DFT results

Task: estimate the r2SCAN+rVV10 result for RbNbOI<sub>4</sub> (#5).
Answer: mean Bader effective charge Q<sub>B</sub> of Rb 0.81 e, mean Bader effective charge Q<sub>B</sub> of Nb 2.18 e, mean Bader effective charge Q<sub>B</sub> of O -1.03 e and mean Bader effective charge Q<sub>B</sub> of I -0.49 e

Task: estimate the r2SCAN+rVV10 with HSE06 band edges result for a cubic BAs (111)B/zircon-type ZrSiO<sub>4</sub> (100) stack.
Answer: ΔE<sub>v</sub> (BAs relative to ZrSiO<sub>4</sub>) 4.89 eV and ΔE<sub>c</sub> (BAs relative to ZrSiO<sub>4</sub>) 0.15 eV

Task: estimate the r2SCAN result for Na<sub>4</sub>Mn<sub>3</sub>CrSe<sub>8</sub> (#166).
Answer: manganese 3d occupation number per atom 5.3, Mn 3d-band center vs. E<sub>F</sub> (occupied states) -3.45 eV, chromium 3d occupation number per atom 4.7, Cr 3d-band center vs. E<sub>F</sub> (occupied states) -2.49 eV, selenium 4p occupation number per atom 4.9 and Se 4p-band center vs. E<sub>F</sub> (occupied states) -2.89 eV

Q: What does HSE06 give for SrO<sub>2</sub> (#205)?
A: The calculated lowest direct bandgap is 5.18 eV and the calculated band gap in the presence of spin-orbit coupling is 5.14 eV.

Q: What does r2SCAN give for Ca<sub>3</sub>InN<sub>3</sub> (#63)?
A: The B/G is 1.68, the longitudinal elastic wave velocity (v<sub>l</sub>) is 6.05 km s⁻¹, the transverse sound velocity is 3.48 km s⁻¹, the average sound speed v<sub>avg</sub> is 3.87 km s⁻¹, the Debye temp. is 447 K and the κ<sub>min</sub> is 1.1 W/m·K.

Q: What does r2SCAN give for Hf<sub>4</sub>GaC<sub>2</sub>Te (#187)?
A: The interband part of Im ε(ω) at a photon energy of 3 eV is 9.6 and the interband part of Im ε(ω) at a photon energy of 5 eV is 10.

Task: estimate the r2SCAN+rVV10 with HSE06 band edges result for I-42d AgInSe2(110) on Pm-3m BaSnO3(110).
Answer: ΔE<sub>v</sub> (AgInSe<sub>2</sub> relative to BaSnO<sub>3</sub>) 2.32 eV and ΔE<sub>c</sub> (AgInSe<sub>2</sub> relative to BaSnO<sub>3</sub>) 0.613 eV

Q: What does PBEsol give for V<sub>3</sub>Pt (#221)?
A: The calculated density is 10.60 g/cm^3, the average nearest-neighbour interatomic distance is 2.681 Å, the a-axis length is 3.792 Å and the average distance from the V site to its 12 nearest neighbors is 2.681 Å.
Measurements on it find a = 3.918 Å (diffraction).